r²SCAN run on InPd₈Te₂ in C2/m, No. 12 finished: V/N = 17.1 Å³ per atom
HSE run on CdMg₃Te₄ in P-4m2, No. 115 finished: V/N = 34.2 Å³ per atom
r2SCAN+D3(BJ) run on PtSrH₄ in Immm, No. 71 finished: V/N = 12.0 Å³ per atom
r²SCAN run on SnY₅Ge₂ in I4/mcm, No. 140 finished: V/N = 26.5 Å³ per atom
r²SCAN run on CuOsO4 in P2/c finished: V/N = 10.5 Å³ per atom
PET-OMat-S (machine-learned potential) run on SiGeS2Se2 in P1 finished: V/N = 26.8 Å³ per atom
r²SCAN run on InMgNa₂ in F-43m, No. 216 finished: V/N = 25.3 Å³ per atom
r2SCAN+SOC run on Hf2Ge2SeS in P4mm finished: V/N = 18.1 Å³ per atom
GGA-PBEsol run on Ru₃Mo in Pmm2, No. 25 finished: V/N = 13.8 Å³ per atom
r²SCAN run on BaGe₂ in P-3m1, No. 164 finished: V/N = 27.9 Å³ per atom; vs experimental value: BaGe2 (I41/amd): volume = 27.76 Å³/atom (diffraction)
PET-OMat-S (machine-learned potential) run on In₃MgCa₄ in R-3m, No. 166 finished: V/N = 29.1 Å³ per atom
Stillinger-Weber (force field) run on Zn₂HgS₂Se in R3m, No. 160 finished: V/N = 22.3 Å³ per atom